DFT results

Calculations on the neutral phosphorus vacancy (VP) (next to 4 Al) in GaAl2P3 (space group P3m1) (24 atoms per supercell) with r²SCAN+D3(BJ) (remark: doubtful: the moment doesn't fit the electron count, so bands are partly filled on this k-mesh) yield a total spin moment per cell of 0.817 μB and a maximum local spin moment of 0.059 μB. Calculations on L12 TiIr3 (P = 2 GPa) with MS-B86bl yield a mean atomic volume of 14.0 Å^3/atom. Experimentally, TiIr3 (Pm-3m) at ambient pressure has a volume of 14.36 Å³/atom (diffraction). With r²SCAN, we obtain for CoCrS3 (space group P2_1/m) an elastic constant C11 of 158 GPa, an elastic constant C12 of 49.1 GPa, an elastic constant C13 of 43.5 GPa, an elastic constant C22 of 199 GPa, an elastic constant C23 of 46.5 GPa and an elastic constant C33 of 119 GPa. With r²SCAN, we obtain for Mg4TeSeS10 (space group P-1) a D(E) averaged from about 0.4 eV below to about 0.4 eV above E_F of 0.229 states/eV per atom.